Calculated properties

- AgCNS [C2/c], +3% uniaxial strain along [100]: evGW0@r²SCAN calculated band gap 3.9 eV; vs experimental value: AgCNS (C2/c): band gap = 3.4 eV (powder, nanostructure, diffuse reflectance)
- inverse spinel NiFe2O4 [Imma], at 300 K: r²SCAN+U lattice thermal conductivity 29 W/(m K), isotopically pure lattice thermal conductivity 29 W/(m K), lattice thermal conductivity in 100 nm grains 12 W/(m K), lattice thermal diffusivity 9.5 mm²/s, isochoric heat capacity 3.05 MJ/(m³ K), heat capacity weighted anharmonic linewidth percent of frequency 1.2; vs experimental value: NiFe2O4 (Fd-3m): thermal conductivity = 12.3 W/(m K) (polycrystal, 93.3% dense, 300 K, laser flash diffusivity)
- rhombohedral Rb3NaIrO6 [R-3c, rhombohedral]: r²SCAN electrons per atom (filled shells, Rb 4p) 5.9, band centre from the valence band top (filled shells, Rb 4p) -9.86 eV, electrons per atom (filled shells, Ir 5d) 5.7, band centre from the valence band top (filled shells, Ir 5d) -6.30 eV, electrons per atom (filled shells, O 2p) 4.9, band centre from the valence band top (filled shells, O 2p) -2.44 eV
- tetragonal Mn2ZrF8 [I-4, tetragonal]: r²SCAN+U shifted to the HSE06 gap onset of direct absorption at 1 per μm 6.42 eV, calculated onset above band gap 0.55 eV, onset of direct absorption at 10 per μm 6.89 eV, direct absorption at 589 nm 0.00 per μm, efficiency of an ideal solar cell 0.5 μm thick by direct absorption 0.0 %